## Sr3InGeN2 (space group P21/m)
r2SCAN+rVV10, from the Fermi surface results
mean plasma frequency: 2.61 eV

## zinc-blende cadmium monosulfide
SCAN results
hole mass (harmonic mean over directions): 0.335 m_e
measured: CdS (P63mc): hole mass 0.8 m_e (300 K)

## C1 N1 O1 Rb1 (space group R3̄c)
DFT (r2SCAN) results
density: 3.27 g/cm³
cohesive energy: 5.11 eV/atom

## Fe2 Ge1 N1 Na1 (space group Cmcm)
DFT (r2SCAN) results
formation energy: -0.07 eV/atom

## omega-phase titanium, at a pressure of 6 GPa
DFT-PBEsol results
mean Fermi velocity: 2.505 10⁵ m/s
shear modulus (Hill average): 67.96 GPa
Young's modulus (Hill average): 175.5 GPa
elastic constant C11: 231.1 GPa
elastic constant C12: 105.9 GPa
elastic constant C13: 74.08 GPa
measured: Ti (P6/mmm) at ambient pressure: shear modulus 60 GPa (polycrystal, resonant ultrasound), Young's modulus 152 GPa (polycrystal, resonant ultrasound), C11 178.9 GPa (300 K, measured polycrystal stiffness), C12 90.2 GPa (300 K, measured polycrystal stiffness), C13 60.8 GPa (300 K, measured polycrystal stiffness)

## LiAu2PS4 (space group I222)
r2SCAN+D4 results
volume: 23.8 Å³/atom

## scandium sesquitelluride (space group R3̄m), sheet, 2 ML
PBE+D3(BJ) results
cleavage energy: 0.45 J/m2

## AlB2-type TaB2 (space group P6/mmm), +3.6% shear strain between [1-100] and [0001]
MACE-MPA-0 (machine-learned potential) results
lowest optical phonon at the zone centre (negative if imaginary): 340.1 cm⁻¹

## Ti2PtAl (space group I4/mmm)
DFT (r2SCAN) results
resistivity times mean free path, ρλ (in the basal plane): 5.631 10⁻¹⁶ Ω m²
resistivity times mean free path, ρλ (along c): 11.82 10⁻¹⁶ Ω m²

## Al1 C1 Hf1 W1 (space group P6̄m2)
DFT-PBEsol results
lowest optical phonon at the zone centre (negative if imaginary): 57.58 cm⁻¹
resistivity from phonons at 300 K (in the basal plane): 51.13 μΩ cm
resistivity from phonons at 300 K (along c): 97.06 μΩ cm
electrons' mean free path at 300 K: 2.563 nm

## tetrafluorogermane (space group I4̄3m)
r2SCAN+D4 results
density: 3.28 g/cm³
energy above competing phases: 10 meV/atom
measured: density 3.148 g/cm³ (solid)

## As2 Ca1 Pd2 (space group I4/mmm), (001) plane strained biaxially by -3%
DFT-PBEsol results
density of states within about 0.2 eV of the Fermi level: 0.413 states/eV per atom
mean in-plane stress, positive in tension: -3.526 GPa

## zinc-blende ZnS (space group F-43m), +3% biaxial strain in the (001) plane
DFT-PBEsol results
lowest optical phonon at the zone centre (negative if imaginary): 264.3 cm⁻¹
mean lattice thermal conductivity at 300 K: 35.21 W/(m K)
lattice thermal conductivity across the c axis at 300 K: 36.35 W/(m K)
lattice thermal conductivity along the c axis at 300 K: 32.92 W/(m K)
mean lattice thermal conductivity at 300 K with a single isotope of each element: 39.33 W/(m K)
measured: ZnS (cubic, F-43m): thermal conductivity 27 W/(m K) (single crystal, undoped); unstrained ZnS (F-43m): thermal conductivity 27 W/(m K) (300 K); unstrained ZnS (cubic, F-43m): thermal conductivity 0.27 W/(cm K), or 27 W/(m K) (300 K)

## Cu1 Na1 S3 Zr1 (space group Cmcm)
DFT-PBE results
density: 3.80 g/cm³
energy above competing phases: -40 meV/atom
cohesive energy: 4.55 eV/atom

## potassium hexaiodotechnetate (space group P2₁/c)
DFT (r2SCAN) results
density: 4.27 g/cm³
energy above competing phases: -28 meV/atom
cohesive energy: 2.64 eV/atom

## Br1 H2 I2 Rb1 (space group Cm)
r2SCAN+rVV10 results
formation energy: -0.65 eV/atom

## Be1 Si2 Tc3 Zr3 (space group P6̄2m)
DFT (r2SCAN) results
density: 7.47 g/cm³
energy above competing phases: 56 meV/atom
cohesive energy: 6.14 eV/atom
states at Fermi level: 0.73 per eV per atom

## B4 C7 Lu7 Ni2 (space group I4/mmm)
DFT (r2SCAN) results
volume: 12.7 Å³/atom

## Sb1 Se3 Tl3 (space group P2₁3)
r2SCAN+rVV10 results
volume: 30.1 Å³/atom

## HfMoN (space group P3m1)
DFT (r2SCAN) results
elastic Debye temperature: 457.9 K

## cubic Laves phase CaIr₂
vdW-DF2 results
density of states within about 0.2 eV of the Fermi level: 1.072 states/eV per atom

## cadmium indium telluride (space group R3̄m)
r2SCAN+rVV10 results
volume: 34.9 Å³/atom
measured: CdIn2Te4 (I-4): volume 34.10 Å³/atom (diffraction)

## F6 Fe2 Li1 (space group P4₂/mnm)
DFT-PBE results
largest atomic moment: 3.65 μB
magnetisation: 0.00 T
lead of parallel spins over the best other order: -73 meV per magnetic atom

## C3 Hf1 Zr2 (space group I4/mmm)
DFT-PBEsol results
resistivity at 300 K: 17.1 μΩ cm

## In1 N4 Sc2 Y1 (space group P4/mmm)
DFT (r2SCAN) results
hole mass (harmonic mean over directions): 0.392 m_e

## Ba2 Mn1 O6 Ti1 (space group R3m)
r2SCAN+U results
magnetic moment: 0.00 μB/atom

## Nd1 P1 S4 (space group I4₁/acd)
hybrid DFT (HSE06) results
remark: 4f levels left out
computed band gap: 3.30 eV

## wurtzite indium monoarsenide
HSE06+D3 results
formation energy: -0.28 eV/atom
measured: InAs (F-43m): formation enthalpy -58.6 kJ/mol (298 K)

## Ag1 Ga1 (space group P6̄m2)
DFT-PBE results
resistivity times mean free path, ρλ (along c): 10.34 10⁻¹⁶ Ω m²

## K12 S12 Si1 Ti2 (space group P4̄2₁c), gap: HSE06, wavelength: 589, thickness: 500
an independent-particle absorption spectrum (r2SCAN, shifted to HSE06's gap) results
computed height of the onset of absorption above the band gap: 0.03 eV
refractive index at 589 nm: 2.00
birefringence at 589 nm: 0.035

## Ir1 Ru1 (space group P4/mmm)
DFT-PBEsol results
density of states within about 0.2 eV of the Fermi level: 0.884 states/eV per atom
mean Fermi velocity: 6.942 10⁵ m/s

## Pb1 Se4 Sr3 (space group Pm3̄m)
DFT-PBEsol results
transverse speed of sound in a polycrystal: 2.230 km/s
elastic Debye temperature: 238.8 K